Co2KS2 (I4/mmm, no. 139) by DFT (r2SCAN) -> magnitude of the Co quadrupole coupling constant 15.7 MHz, frequency of the uppermost Co NQR line 3.37 MHz, sulfur electric field gradient (V_zz) -1.29 ×10²¹ V/m², EFG asymmetry parameter η at the S site 0.00, magnitude of the S quadrupole coupling constant 2.16 MHz, frequency of the uppermost S NQR line 1.08 MHz
C4H11Br2N (Pnma, no. 62) by r²SCAN+rVV10 -> mean C Bader volume 9.0 Å³, mean H Bader volume 5.8 Å³, mean N Bader volume 7.2 Å³, mean Br Bader volume 37.9 Å³
Ag3Au2K (P6/mmm, no. 191) by DFT (r2SCAN) -> ρ_calc 9.64 g/cc, decomposition energy (negative if stable) 34 meV/atom, total DOS at the Fermi energy 0.23 per eV per atom
Tl2BiSc5Te10 (C2/m), temperature: 300 by Boltzmann equation in r²SCAN -> mean phonon Γ/ω at room temperature (r2SCAN BTE) 9.92 %
Na2Ni(AsO4)(CO3) (P21/m) by r²SCAN+U -> net spin moment 0.1 μB per atom
AlCu6Si (P4/mmm, no. 123) by DFT (r2SCAN) -> modulus of rigidity (G) 63.7 GPa, Young modulus 169 GPa, Poisson ratio 0.32, ρ_calc 7.66 g/cc, bulk modulus 160 GPa, A^U 1.4
Ba3CaO6Sr2 (C2/m, no. 12), at 300 kelvin by DFT (r2SCAN) -> upper cut-off frequency enclosing 50% of the integrated spectral thermal conductivity κ(ω) 55 cm-1, upper cut-off frequency enclosing 90% of the integrated spectral thermal conductivity κ(ω) 245 cm-1
CsPbSe3 (P-1, no. 2) by DFT (PBEsol) (remark: doubtful) -> static relative permittivity 23
AlAsO4 (P-42_1m, no. 113) by DFT (r2SCAN) -> formation energy from the elements -2.2 eV/atom; vs measured: AlAsO4 (P3121): formation enthalpy -1431.1 kJ/mol (298.15 K)
BrCl3Cs2Cu (I4mm, no. 107) by r²SCAN+U+rVV10 -> critical temperature for antiferromagnetic order 23 K, magnetic transition temperature (MFA) 68 K, paramagnetic Curie temperature θ_p -104 K, magnon band width 35 meV, fastest spin-wave speed 19 km/s
Ag2CeCl8K (P-1, no. 2) by r²SCAN+rVV10 -> formation energy from the elements -1.6 eV/atom
S3Sc2 (C2/m, no. 12), sulfur self-interstitial by hybrid DFT (HSE06) (remark: further charges may be stable) -> transition level ε(2+/0) measured from the VBM 0.27 eV, transition level ε(2+/0) measured down from the CBM 1.64 eV
InMoO (P-3, no. 147) by DFT (r2SCAN) -> V/N 17 Å³/atom
CuGeTe3Y (Pnma, no. 62) by r²SCAN+rVV10 -> shortest Cu–Te bond length 2.56 Å, shortest Cu–Ge bond length 2.63 Å, shortest Y–Te bond length 3.09 Å
Ag2F5Pd (C2/c, no. 15) by DFT (r2SCAN) -> max. atomic-sphere spin moment m_s 0.52 μ_B, splitting between spin-up and spin-down bands averaged over the top 1 eV of filled states 0.007 eV, splitting between spin-up and spin-down bands averaged over the bottom 1 eV of empty states 0.009 eV, total energy of the lowest non-AM ordering minus that of the lowest AM ordering -0.1 meV per magnetic atom
Al3CoHf3Si2 (P-62m, no. 189) by DFT (r2SCAN) -> silicon electric field gradient (V_zz) -1.75 ×10²¹ V/m², EFG asymmetry parameter η at the Si site 0.00
AsBaBiO5 (P-1, no. 2), at 600 kelvin by DFT (r2SCAN) -> upper cut-off frequency enclosing 50% of the integrated spectral thermal conductivity κ(ω) for 100 nm grains 40 cm-1, upper cut-off frequency enclosing 90% of the integrated spectral thermal conductivity κ(ω) for 100 nm grains 420 cm-1
PdTa2 (P4/nmm, no. 129) by DFT (r2SCAN) -> reflectivity at 589 nm 56.20 %, imaginary part of the refractive index at 589 nm 3.417, refractive index at a wavelength of 193 nm 1.565
AsGeRh2Sr (I4mm, no. 107) by DFT (r2SCAN) -> absorptive part of the interband relative permittivity at 0.5 eV 30, absorptive part of the interband relative permittivity at 0.75 eV 25, absorptive part of the interband relative permittivity at 1 eV 24, absorptive part of the interband relative permittivity at 1.25 eV 17, absorptive part of the interband relative permittivity at 1.5 eV 14, absorptive part of the interband relative permittivity at 2 eV 19
Br4EuRa (C2/c, no. 15) by hybrid DFT (HSE06) -> calculated E_g 2.8 eV
AuInTi(100) slab (F-43m, no. 216), a half-occupied layer of Au termination above TiIn, from the bulk band edges by hybrid DFT (HSE06) -> surface EA 4.0 eV
Hg2P2Se6 (C2/c), Br on Se's site, site 8f at 0.21 0.11 0.16, in the growth that favours it most by r²SCAN+rVV10 with HSE06 band edges -> formation energy in the +1 charge state with the Fermi level at the valence band maximum 0.01 eV, formation energy in the 0 charge state with the Fermi level at the valence band maximum 1.38 eV, formation energy in the -1 charge state with the Fermi level at the valence band maximum 2.34 eV
AsSeU (P4/nmm, no. 129) by mBEEF -> net spin moment 0.9 μB per atom; vs measured: saturation moment per atom 0.43 μB (4.2 K, spontaneous moment from easy-axis magnetisation)
H4K6S (Cmcm, no. 63) by r²SCAN+rVV10 -> m_e*[001] 1.4 m0, electron effective mass along [100] 1.4 m0, electron effective mass along the b axis 1.9 m0
Nb3Te2 (I4/mmm, no. 139) by DFT (r2SCAN) -> modulus of rigidity (G) 25 GPa, Young modulus 65 GPa
orthorhombic NiO3Y perovskite, j: 0.5, double counting: following, bands: r2scan, kelvin: 600 by r²SCAN+DMFT at 600 K with J = 0.5 eV, paramagnetic -> PM-state E_gap (DMFT) 0.0 eV, largest screened local moment along one axis from paramagnetic DMFT 0.44 μ_B, largest DMFT instantaneous local moment m_inst along the spin quantisation axis 1.25 μ_B
Cu2S2Se2SiZn (C2, no. 5) by GW (G₀W₀@r²SCAN) -> quasiparticle weight at the valence band maximum 0.72, QP renormalization factor Z_CBM 0.79
ordered In0.5Al0.5N (Pna2_1, no. 33), substitutional thulium impurity at the indium site by r²SCAN with HSE06 band edges -> non-4f unpaired-electron count for net charge +1 1, non-4f unpaired-electron count for net charge 0 0.00
MgSb4Y2 (P-4m2, no. 115) by r²SCAN+rVV10 -> stiffness coefficient c11 110 GPa, stiffness coefficient c12 68.6 GPa, stiffness coefficient c13 32.3 GPa, stiffness coefficient c33 78.2 GPa, stiffness coefficient c44 32.0 GPa, stiffness coefficient c66 51.1 GPa
Li3NaPa2Se6 (C2/m, no. 12) by hybrid DFT (HSE06) -> calculated minimum vertical gap between the valence and conduction bands 1.94 eV
AcAu5 (P6/mmm, no. 191) by r²SCAN, harmonic -> lowest Γ-point optical phonon frequency (r2SCAN, negative if imaginary) 23 cm-1, highest q = 0 phonon frequency from the analytic part of the r2SCAN dynamical matrix 163 cm-1, lowest r2SCAN vibrational frequency among modes that double the unit cell (negative for an imaginary mode) 11 cm-1, most negative vibrational frequency with the r2SCAN meta-GGA (0 if all frequencies are real) 0 cm-1, maximum phonon wavenumber at the r2SCAN level 178 cm-1, average phonon frequency ⟨ω⟩ calculated with r2SCAN 76 cm-1
Au3Ba4Sn (Pmm2, no. 25) by DFT (r2SCAN) -> Ba 5p orbital occupancy per atom 6.0, band center ε_5p − E_F of occupied Ba states -14.22 eV, Au 5d orbital occupancy per atom 9.8, band center ε_5d − E_F of occupied Au states -4.52 eV, Sn 5s orbital occupancy per atom 1.7, band center ε_5s − E_F of occupied Sn states -6.78 eV